Al1 O4 W1 (space group #12), under biaxial strain of +2% in the (100) plane
functional: r2SCAN meta-GGA
remark: doubtful
m_h* (harmonic average over directions): 7.205 m0

Au1 Ba1 Pt2 (space group #166)
functional: DFT (PBEsol)
density: 12.13 g/cm^3
E_hull (compound itself excluded from the hull): 104 meV atom⁻¹
N(E_F): 0.53 per eV per atom

SrAgSbSe3 (space group P21/m)
functional: r2SCAN+rVV10
E_hull: 56 meV atom⁻¹
cohesive energy (E_coh): 3.57 eV/atom
density: 5.86 g/cm^3
SOC-corrected formation energy: -0.894 eV/atom

Ba4 Fe1 O8 Ta1 (space group #65), (010) facet, terminated by Ba2O2 over FeTaO4
functional: r2SCAN+U
E_surf: 0.50 J m-2

Al1 Ba4 Zn3 (space group #25), (001) facet, terminated by Ba over Al
functional: r2SCAN meta-GGA
vacuum work function: 1.76 eV

Nb4 Ta5 Zr1 (space group #123)
functional: r2SCAN meta-GGA
elastic stiffness constant C11: 256 GPa
elastic stiffness constant C12: 125 GPa
elastic stiffness constant C13: 138 GPa
elastic stiffness constant C33: 237 GPa
elastic stiffness constant C44: 41.5 GPa
elastic stiffness constant C66: 47.4 GPa

Na2AgMnF8 (space group Cmmm)
functional: r2SCAN+U shifted to the HSE06 gap
direct absorption onset at α = 1 μm⁻¹: 3.04 eV
calculated onset energy in excess of the band gap E_g: 0.16 eV
direct absorption onset at α = 10 μm⁻¹: 3.05 eV
direct absorption coefficient at 589 nm: 0.00 per μm
photovoltaic efficiency limit of a 0.5 μm film from direct optical transitions: 2.2 %

HoRuGa3 (space group Pm-3m)
functional: r2SCAN meta-GGA
elastic stiffness constant C11: 185 GPa
elastic stiffness constant C12: 94.0 GPa
elastic stiffness constant C44: 85.8 GPa

wurtzite CdTe (space group P63mc)
functional: GW (G0W0 from r2SCAN)
calculated minimum direct energy gap: 1.86 eV
quasi-particle pole strength at the valence band top: 0.77
QP renormalization factor Z_CBM: 0.80
calculated band gap with SOC: 1.59 eV
calculated minimum direct band gap with spin-orbit coupling: 1.59 eV
observed: CdTe (P63mc): band gap = 1.47 eV (film, UV-Vis absorption); CdTe (wurtzite, P63mc): band gap = 1.53 eV (nanostructure, micro-photoluminescence)

Ag1 Au9 Mg2 (space group #123)
functional: r2SCAN meta-GGA
interband ε_2 averaged over 800–2500 nm: 22

α-MnF4, (101) facet
functional: r2SCAN+U
E_surf: 0.24 J m-2

La2InGe (space group Amm2)
functional: DFT-LDA
remark: doubtful: it includes the strain energy of another functional's geometry
formation energy: -0.67 eV/atom

Cd2TeSe (space group P-4m2)
functional: r2SCAN+rVV10
α_a (300 K): 4.9 ppm/K
thermal expansion coefficient along the b axis at 300 K: 4.9 ppm/K
lattice thermal expansion coefficient (1/c)(dc/dT) at 300 K: 1.9 ppm/K

SrGaCmO4 (space group #107)
functional: HSE06 hybrid DFT
calculated band gap E_g: 4.96 eV

TiNb2O7 (space group Cm), neutral O vacancy, site 2a at 0.5 0 -0.0, O-rich
functional: r2SCAN meta-GGA
remark: Another defect let the crystal relax to a form that is 3 meV per atom lower, so the crystal is unstable at 0 K, and these numbers are for the undistorted form
unrelaxed defect formation energy: 4.53 eV

F6 Ge1 Zn1 (space group #163)
functional: r2SCAN meta-GGA
electric field gradient (EFG) V_zz at zinc nuclei: -1.38 ×10²¹ V/m²
zinc electric field gradient (EFG) asymmetry parameter: 0.00
size of the Zn NMR quadrupolar coupling C_Q: 4.06 MHz
highest pure quadrupole resonance frequency of zinc: 1.22 MHz
electric field gradient (EFG) V_zz at germanium nuclei: -0.54 ×10²¹ V/m²
germanium electric field gradient (EFG) asymmetry parameter: 0.00